| formula | symmetry | functional | remark | result | expt. |
|---|---|---|---|---|---|
| CaAu10Al2 | Fmmm | r²SCAN | - | ΔE_hull 11 meV atom⁻¹; cohesive energy 3.70 eV atom⁻¹; D(EF) 0.28 per eV per atom; bare Sommerfeld coefficient 8.6 mJ/(mol K²); crystallographic density Dx 14.03 g/cm3; spin-orbit-corrected formation energy per atom -0.361 eV atom⁻¹ | - |
| melt-quenched amorphous W-Cu (43 at.% Cu, balance W) | - | r²SCAN | a learned potential made the glass; the alloy has partly unmixed; some cells are partly ordered | vibrational contribution to the entropy at room temperature 4.39 k_B per atom; vibrational zero-point energy 27.9 meV atom⁻¹ | - |
| Li2Cu3(SeO3)2(SeO4)2 | C2/c | r²SCAN | - | vib. entropy (50 K) 41 J/(mol K); vib. entropy (100 K) 133 J/(mol K); vib. entropy (200 K) 317 J/(mol K); vib. entropy (298 K) 472 J/(mol K); vib. entropy (600 K) 807 J/(mol K); vib. entropy (1000 K) 1083 J/(mol K) | - |
| Y₃Pd₅Si | Imma, orthorhombic | r²SCAN | - | ΔE_hull 0.0 meV atom⁻¹; cohesive energy 5.15 eV atom⁻¹; D(EF) 0.43 per eV per atom; bare Sommerfeld coefficient 9.09 mJ/(mol K²); crystallographic density Dx 8.03 g/cm3 | - |
| geversite (PtSb₂) | - | r²SCAN | - | ΔE_hull 0.0 meV atom⁻¹; cohesive energy 4.12 eV atom⁻¹; D(EF) 0.04 per eV per atom; bare Sommerfeld coefficient 0.33 mJ/(mol K²); crystallographic density Dx 10.59 g/cm3; spin-orbit-corrected formation energy per atom -0.516 eV atom⁻¹ | density 10.964 g/cm³ (300 K), formation enthalpy -161 kJ/mol (at 298 K, by direct synthesis calorimetry) |
| TaRh2Al | P4/mmm | PBEsol+DMFT | - | linear specific heat coefficient γ 4.712 mJ/(mol K²) | - |
| InTa₃S₆ | P6₃/mcm, hexagonal | r²SCAN | - | ΔE_hull 0.0 meV atom⁻¹; cohesive energy 5.55 eV atom⁻¹; D(EF) 0.42 per eV per atom; bare Sommerfeld coefficient 10.0 mJ/(mol K²); crystallographic density Dx 6.15 g/cm3; spin-orbit-corrected formation energy per atom -1.145 eV atom⁻¹ | - |
| CsCl-type RhIn | Pm3̄m, cubic | PET-OMAD-S (machine-learned potential) | - | αV/3 (300 K) 12.29 ×10⁻⁶ K⁻¹; thermodynamic Grüneisen parameter γth at room temperature 2.361; constant-pressure heat capacity at room temperature 49.22 J/(mol K); S at 298.15 K 73.94 J/(mol K) | - |
| LiNiU2S5 | Cmc21 | r²SCAN | - | ΔE_hull 37 meV atom⁻¹; cohesive energy 5.05 eV atom⁻¹; D(EF) 0.40 per eV per atom; bare Sommerfeld coefficient 8.46 mJ/(mol K²); crystallographic density Dx 6.84 g/cm3; spin-orbit-corrected formation energy per atom -1.497 eV atom⁻¹ | - |
| BaCaCrF₇ | P2/c, monoclinic | r2SCAN+U | - | Cv (T = 50 K) 45 J/(mol K); Cv (T = 100 K) 108 J/(mol K); Cv (T = 200 K) 181 J/(mol K); Cv (T = 298 K) 212 J/(mol K); Cv (T = 600 K) 239 J/(mol K); Cv (T = 1000 K) 245 J/(mol K) | - |
| Nb₃Mo | Cmcm, orthorhombic | PBEsol+DMFT | - | linear specific heat coefficient γ 10.324 mJ/(mol K²) | Nb0.75Mo0.25 (alloy, bcc, Im-3m): Sommerfeld coefficient 4.52 mJ/(mol K²) |
| glassy Se-Sb-As (22 at.% Sb and 19 at.% As, balance Se) | - | r2SCAN+rVV10 | a learned potential made the glass | vibrational contribution to the entropy at room temperature 5.26 k_B per atom; vibrational zero-point energy 23.6 meV atom⁻¹ | - |
| RbAs | P212121 | r2SCAN+rVV10 | - | vib. entropy (50 K) 19.6 J/(mol K); vib. entropy (100 K) 43.6 J/(mol K); vib. entropy (200 K) 74.4 J/(mol K); vib. entropy (298 K) 93.6 J/(mol K); vib. entropy (600 K) 128.0 J/(mol K); vib. entropy (1000 K) 153.4 J/(mol K) | - |
| LaCuAsP | Imm2, orthorhombic | r²SCAN | - | ΔE_hull 62 meV atom⁻¹; cohesive energy 4.47 eV atom⁻¹; D(EF) 0.20 per eV per atom; bare Sommerfeld coefficient 1.92 mJ/(mol K²); crystallographic density Dx 6.27 g/cm3 | - |
| Ba₂SnS₃F₂ | Pnma, orthorhombic | r²SCAN | - | vib. entropy (50 K) 32.0 J/(mol K); vib. entropy (100 K) 94.4 J/(mol K); vib. entropy (200 K) 196.8 J/(mol K); vib. entropy (298 K) 268.0 J/(mol K); vib. entropy (600 K) 402.4 J/(mol K); vib. entropy (1000 K) 503.2 J/(mol K) | - |
| ScZr₂Sn | P4/mmm, tetragonal | r²SCAN | - | ΔE_hull 72 meV atom⁻¹; cohesive energy 5.07 eV atom⁻¹; D(EF) 1.16 per eV per atom; bare Sommerfeld coefficient 10.92 mJ/(mol K²); crystallographic density Dx 6.43 g/cm3; spin-orbit-corrected formation energy per atom -0.398 eV atom⁻¹ | - |
| WMoTe₂S₂ | P6̄m2, hexagonal | r2SCAN+rVV10 | - | ΔE_hull 90 meV atom⁻¹; cohesive energy 4.78 eV atom⁻¹; D(EF) 0.06 per eV per atom; bare Sommerfeld coefficient 0.84 mJ/(mol K²); crystallographic density Dx 7.70 g/cm3; spin-orbit-corrected formation energy per atom -0.504 eV atom⁻¹ | - |
| Ba12Au5O2 | C2/m | r²SCAN | - | ΔE_hull 73 meV atom⁻¹; cohesive energy 3.44 eV atom⁻¹; D(EF) 0.73 per eV per atom; bare Sommerfeld coefficient 32.9 mJ/(mol K²); crystallographic density Dx 5.72 g/cm3; spin-orbit-corrected formation energy per atom -0.949 eV atom⁻¹ | - |
| Zr₂SbS | R3m, rhombohedral | r²SCAN | - | ΔE_hull 114 meV atom⁻¹; cohesive energy 5.44 eV atom⁻¹; D(EF) 0.59 per eV per atom; bare Sommerfeld coefficient 5.56 mJ/(mol K²); crystallographic density Dx 6.68 g/cm3; spin-orbit-corrected formation energy per atom -1.224 eV atom⁻¹ | - |
| glassy hafnium aluminum oxide (Hf₀.₅₄Al₀.₄₆O₁.₇₇) | - | r2SCAN+rVV10 | a learned potential made the glass | vibrational contribution to the entropy at room temperature 2.09 k_B per atom; vibrational zero-point energy 77.3 meV atom⁻¹ | - |
| Ta₂Te | C2/m, monoclinic | r²SCAN | - | ΔE_hull 95 meV atom⁻¹; cohesive energy 6.24 eV atom⁻¹; D(EF) 0.42 per eV per atom; bare Sommerfeld coefficient 3.00 mJ/(mol K²); crystallographic density Dx 13.15 g/cm3; spin-orbit-corrected formation energy per atom -0.183 eV atom⁻¹ | - |
| YGaGe | Cc | r²SCAN | - | ΔE_hull 19 meV atom⁻¹; cohesive energy 4.33 eV atom⁻¹; D(EF) 0.11 per eV per atom; bare Sommerfeld coefficient 0.75 mJ/(mol K²); crystallographic density Dx 6.17 g/cm3 | - |
| La₂Co₇PtSi₂ | C2/m, monoclinic | PBEsol+DMFT | - | linear specific heat coefficient γ 110.94 mJ/(mol K²) | - |
| TiNbCoSi₂ | I4̄m2, tetragonal | PBEsol+DMFT | - | linear specific heat coefficient γ 37.080 mJ/(mol K²) | - |